First-principles data

NaAc3SnS7 (P63, No. 173)
functional: r2SCANh
calculated E_g: 3.32 eV

LuZrPd2 (Fm-3m)
functional: GGA-PBEsol
logarithmic average phonon frequency ω_log: 7.0 meV
λ_L (clean limit): 54 nm
clean-limit coherence length: 111 nm
relative width of the superconducting gap distribution on the Fermi surface: 35 %
λ⟨ω²⟩: 70 meV²

stannite Cu2CdSnSe4 (I-42m)
functional: r2SCAN+rVV10
volumetric mass density: 5.79 g cm⁻³
energy above the lowest-energy combination of other phases: 9 meV/atom
E_coh: 3.42 eV per atom
observed: density 5.77 g/cm³ (tetragonal)

HgPt4S5 (C2/c, No. 15)
functional: HSE06 with spin-orbit coupling
difference between the direct and fundamental band gaps (HSE06+SOC): 0.03 eV
HSE06 band gap reduction due to spin-orbit coupling: 0.05 eV

ZrSnS3 (Pnma, No. 62), start: r²SCAN
functional: G0W0@r2SCAN
lowest direct QP gap from one-shot GW starting from r2SCAN: 1.82 eV
minimum direct gap minus fundamental gap from G0W0 on top of r2SCAN: 0.00 eV
observed: band gap 1.16 eV (powder, optical measurement)

O3-NaScO2, at 2 gigapascals
functional: GGA-PBEsol
calculated E_g: 4.06 eV

K2BiCuCl6 (R3, No. 146)
functional: HSE
calculated smallest direct gap: 3.71 eV

Al5C3N (P63/mmc, No. 194)
functional: HSE
calculated smallest direct gap: 3.07 eV

TlLuO2 (R-3m)
functional: G0W0@r2SCAN (with r2SCAN's spin-orbit coupling added)
calculated lowest direct G₀W₀ quasiparticle gap including SOC: 2.29 eV
calculated offset of the smallest direct gap above the band gap in G0W0 with SOC: 0.47 eV

Ti (P6/mmm), at 8 GPa
functional: GGA-PBEsol
lowest optical-branch frequency at the BZ center (negative for an imaginary mode): 142.5 1/cm
basal-plane resistivity due to electron-phonon scattering at 300 K: 42.71 micro-ohm cm
phonon resistivity ρ_ph parallel to c at T = 300 K: 41.03 micro-ohm cm
electron-phonon mass enhancement parameter λ: 0.495
electron mean free path at 300 K: 3.264 nm
observed: Ti (P63/mmc) at ambient pressure: resistivity 45.35 μΩ cm (single crystal, in the basal plane, 273 K), resistivity 48 μΩ cm (single crystal, along c, 273 K); Ti (hcp, P63/mmc) at ambient pressure: electron–phonon coupling constant 0.38

Bi2Si2O7 (P-3, No. 147)
functional: GGA-PBE
net spin moment: 0.00 Bohr magnetons per atom

CsTiTe2 (C2/m, No. 12), double counting: fixed, kelvin: 600
functional: PBEsol+DMFT at 600 K with a fixed double counting, paramagnetic
band gap of the paramagnetic state from DMFT: 0.0 eV
m*/m_band (DMFT): 2.4
DMFT electronic specific heat coefficient per formula unit: 46.6 mJ/(mol K²)
largest long-time local moment (z component, paramagnetic DMFT): 1.0 Bohr magnetons
largest single-axis instantaneous local moment from dynamical mean-field theory: 1.66 Bohr magnetons